Within r2SCAN+DMFT at 600 K with U = 6.7 eV and a fixed double counting, paramagnetic, B2Mn5Si in I4/mcm, No. 140 (u: 6.7, double counting: fixed, bands: r2scan, kelvin: 600) is found to have a DMFT-calculated electronic gap of the paramagnet of 0.0 eV, a largest long-time local moment (z component, paramagnetic DMFT) of 1.32 μB and a largest DMFT instantaneous on-site magnetic moment (z component) of 2.26 μB. Experimentally, B2Mn5Si (I4/mcm) has a band gap of 0 eV (metallic, no gap).
B6Co2Gd in Immm, No. 71 was studied in r2SCAN+DMFT at 600 K with a fixed double counting, paramagnetic, where its DMFT-calculated electronic gap of the paramagnet equals 0.0 eV, its DMFT mass enhancement equals 1.20, its DMFT electronic specific heat coefficient per formula unit equals 6.7 mJ/(mol K²), its largest DMFT instantaneous on-site magnetic moment (z component) equals 1.39 μB and its largest long-time local moment (z component, paramagnetic DMFT) equals 0.10 μB.
Within r2SCAN+DMFT at 600 K with J = 0.4 eV and a fixed double counting, paramagnetic, Al3Co4Fe in P4/mmm, No. 123 (j: 0.4, double counting: fixed, bands: r2scan, kelvin: 600) is found to have a DMFT-calculated electronic gap of the paramagnet of 0.0 eV, a largest long-time local moment (z component, paramagnetic DMFT) of 1.30 μB and a largest DMFT instantaneous on-site magnetic moment (z component) of 1.99 μB.
Within r2SCAN+DMFT at 600 K with a fixed double counting, paramagnetic, Pt5Ti2V in Ibam, No. 72 is found to have a DMFT-calculated electronic gap of the paramagnet of 0.0 eV, a DMFT mass enhancement of 1.27, an equal-time local moment from DMFT of 1.948 μB and a long-time μ_loc (DMFT) of 0.58 μB.
CuCo2O4 in Imma (double counting: following, kelvin: 600) was studied in r2SCAN+DMFT at 600 K, paramagnetic, where its DMFT-calculated electronic gap of the paramagnet equals 2.1 eV, its largest long-time local moment (z component, paramagnetic DMFT) equals 2.78 μB and its largest DMFT instantaneous on-site magnetic moment (z component) equals 2.82 μB. In the lab, CuCo2O4 (spinel, Fd-3m) shows an optical gap of 1.38 eV (powder, direct transition, 32 nm crystallites, diffuse reflectance).
Ca4H13Ni10 in P4/nmm, No. 129 (double counting: fixed, bands: pbesol, kelvin: 600) was studied in PBEsol+DMFT at 600 K with a fixed double counting, paramagnetic, where its DMFT-calculated electronic gap of the paramagnet equals 0.0 eV, its DMFT mass enhancement equals 1.90, its DMFT electronic specific heat coefficient per formula unit equals 105.2 mJ/(mol K²), its largest long-time local moment (z component, paramagnetic DMFT) equals 0.30 μB and its largest DMFT instantaneous on-site magnetic moment (z component) equals 1.03 μB.
TcMn2C in Pnma (double counting: fixed, bands: pbesol, kelvin: 600) was studied in PBEsol+DMFT at 600 K with a fixed double counting, paramagnetic, where its DMFT-calculated electronic gap of the paramagnet equals 0.0 eV, its DMFT mass enhancement equals 2.66, its DMFT electronic specific heat coefficient per formula unit equals 28.4 mJ/(mol K²), its largest long-time local moment (z component, paramagnetic DMFT) equals 1.46 μB and its largest DMFT instantaneous on-site magnetic moment (z component) equals 2.49 μB.
Within PBEsol+DMFT at 600 K with a fixed double counting, paramagnetic, AlFe4Ge in P3m1, No. 156 (double counting: fixed, bands: pbesol, kelvin: 600) is found to have a DMFT-calculated electronic gap of the paramagnet of 0.0 eV, a largest long-time local moment (z component, paramagnetic DMFT) of 2.39 μB and a largest DMFT instantaneous on-site magnetic moment (z component) of 2.65 μB.
Mn5FeAl3B6 in Amm2 (double counting: fixed, bands: r2scan, kelvin: 600) was studied in r2SCAN+DMFT at 600 K with a fixed double counting, paramagnetic, where its DMFT-calculated electronic gap of the paramagnet equals 0.0 eV, its largest long-time local moment (z component, paramagnetic DMFT) equals 0.80 μB and its largest DMFT instantaneous on-site magnetic moment (z component) equals 1.88 μB.
Al2Mn5Nb3 in I4/m, No. 87 (u: 8.0, double counting: fixed, bands: r2scan, kelvin: 600) was studied in r2SCAN+DMFT at 600 K with U = 8 eV and a fixed double counting, paramagnetic, where its DMFT-calculated electronic gap of the paramagnet equals 0.0 eV, its largest long-time local moment (z component, paramagnetic DMFT) equals 1.13 μB and its largest DMFT instantaneous on-site magnetic moment (z component) equals 2.25 μB.
Within r2SCAN+DMFT at 600 K with a fixed double counting, paramagnetic, Mn2NTi3 in R32, No. 155 (double counting: fixed, bands: r2scan, kelvin: 600) is found to have a DMFT-calculated electronic gap of the paramagnet of 0.0 eV, a DMFT mass enhancement of 1.43, a DMFT electronic specific heat coefficient per formula unit of 19.2 mJ/(mol K²), a largest long-time local moment (z component, paramagnetic DMFT) of 0.53 μB and a largest DMFT instantaneous on-site magnetic moment (z component) of 2.24 μB.
Within PBEsol+DMFT at 600 K with a fixed double counting, paramagnetic, HoFeAl5 in P4/mmm (remark: 4f levels left out; 4f moments left out) is found to have a DMFT-calculated electronic gap of the paramagnet of 0.0 eV, a DMFT mass enhancement of 1.30, a DMFT electronic specific heat coefficient per formula unit of 8.8 mJ/(mol K²), a largest DMFT instantaneous on-site magnetic moment (z component) of 1.70 μB and a largest long-time local moment (z component, paramagnetic DMFT) of 0.30 μB.
Hf4FeC3 in P63/mmc (double counting: fixed, bands: r2scan, kelvin: 600) was studied in r2SCAN+DMFT at 600 K with a fixed double counting, paramagnetic, where its DMFT-calculated electronic gap of the paramagnet equals 0.0 eV, its largest long-time local moment (z component, paramagnetic DMFT) equals 0.91 μB and its largest DMFT instantaneous on-site magnetic moment (z component) equals 1.93 μB.
Within PBEsol+DMFT at 600 K with a fixed double counting, paramagnetic, V2Pd5Cu in Cmmm (double counting: fixed, bands: pbesol, kelvin: 600) is found to have a DMFT-calculated electronic gap of the paramagnet of 0.0 eV, a DMFT mass enhancement of 2.01, a DMFT electronic specific heat coefficient per formula unit of 35.5 mJ/(mol K²), a largest long-time local moment (z component, paramagnetic DMFT) of 1.38 μB and a largest DMFT instantaneous on-site magnetic moment (z component) of 2.33 μB.
Within PBEsol+DMFT at 600 K with a fixed double counting, paramagnetic, Ni2OTi4 in Fd-3m, No. 227 is found to have a DMFT-calculated electronic gap of the paramagnet of 0.0 eV, a DMFT mass enhancement of 1.36, a DMFT electronic specific heat coefficient per formula unit of 39.7 mJ/(mol K²), an equal-time local moment from DMFT of 1.644 μB and a long-time μ_loc (DMFT) of 0.34 μB.
Within PBEsol+DMFT at 600 K with a fixed double counting, paramagnetic, C2CoThY in I4mm, No. 107 (double counting: fixed, bands: pbesol, kelvin: 600) is found to have a DMFT-calculated electronic gap of the paramagnet of 0.0 eV, a DMFT mass enhancement of 2.48, a DMFT electronic specific heat coefficient per formula unit of 44.9 mJ/(mol K²), a largest long-time local moment (z component, paramagnetic DMFT) of 1.07 μB and a largest DMFT instantaneous on-site magnetic moment (z component) of 1.69 μB.
Ni3Pd2 in R-3m, No. 166 (double counting: fixed, bands: pbesol, kelvin: 600) was studied in PBEsol+DMFT at 600 K with a fixed double counting, paramagnetic, where its DMFT-calculated electronic gap of the paramagnet equals 0.0 eV, its DMFT mass enhancement equals 2.33, its DMFT electronic specific heat coefficient per formula unit equals 100.2 mJ/(mol K²), its largest long-time local moment (z component, paramagnetic DMFT) equals 0.55 μB and its largest DMFT instantaneous on-site magnetic moment (z component) equals 1.07 μB.
IrSiY in Pnma, No. 62 was studied in r2SCAN+DMFT at 600 K with a fixed double counting, paramagnetic, where its DMFT-calculated electronic gap of the paramagnet equals 0.0 eV, its DMFT mass enhancement equals 1.03, its equal-time local moment from DMFT equals 1.268 μB and its long-time μ_loc (DMFT) equals 0.03 μB. Experimentally, IrSiY (Pnma) has a band gap of 0 eV (a metal, no gap).
Within PBEsol+DMFT at 600 K with a fixed double counting, paramagnetic, HgMn2Ti3 in P4/mmm, No. 123 is found to have a DMFT-calculated electronic gap of the paramagnet of 0.0 eV, a DMFT mass enhancement of 1.48, a DMFT electronic specific heat coefficient per formula unit of 28.3 mJ/(mol K²), a largest DMFT instantaneous on-site magnetic moment (z component) of 2.11 μB and a long-time μ_loc (DMFT) of 0.67 μB.
Within PBEsol+DMFT at 600 K with a fixed double counting, paramagnetic, Nb4S6Te2Ti in P6_3/mmc, No. 194 (double counting: fixed, kelvin: 600) is found to have a DMFT-calculated electronic gap of the paramagnet of 0.0 eV, a DMFT mass enhancement of 2.10, a DMFT electronic specific heat coefficient per formula unit of 22.7 mJ/(mol K²), a largest long-time local moment (z component, paramagnetic DMFT) of 0.77 μB and a largest DMFT instantaneous on-site magnetic moment (z component) of 1.70 μB.
La5Ru2Bi in I4/mcm was studied in r2SCAN+DMFT at 600 K with a fixed double counting, paramagnetic, where its DMFT-calculated electronic gap of the paramagnet equals 0.0 eV, its DMFT mass enhancement equals 1.02, its DMFT electronic specific heat coefficient per formula unit equals 15.0 mJ/(mol K²), its largest DMFT instantaneous on-site magnetic moment (z component) equals 1.46 μB and its largest long-time local moment (z component, paramagnetic DMFT) equals 0.00 μB.
Co16La2V in R3m, No. 160 was studied in r2SCAN+DMFT at 600 K with a fixed double counting, paramagnetic, where its DMFT-calculated electronic gap of the paramagnet equals 0.0 eV, its largest DMFT instantaneous on-site magnetic moment (z component) equals 1.89 μB and its largest long-time local moment (z component, paramagnetic DMFT) equals 0.56 μB.
Fe2NNi4 in Cmmm, No. 65 (double counting: fixed, bands: r2scan, kelvin: 600) was studied in r2SCAN+DMFT at 600 K with a fixed double counting, paramagnetic, where its DMFT-calculated electronic gap of the paramagnet equals 0.0 eV, its largest long-time local moment (z component, paramagnetic DMFT) equals 2.54 μB and its largest DMFT instantaneous on-site magnetic moment (z component) equals 2.77 μB.
Within r2SCAN+DMFT at 600 K with a fixed double counting, paramagnetic, CoFeGa2 in P4/mmm, No. 123 is found to have a DMFT-calculated electronic gap of the paramagnet of 0.0 eV, a largest DMFT instantaneous on-site magnetic moment (z component) of 1.83 μB and a largest long-time local moment (z component, paramagnetic DMFT) of 0.57 μB.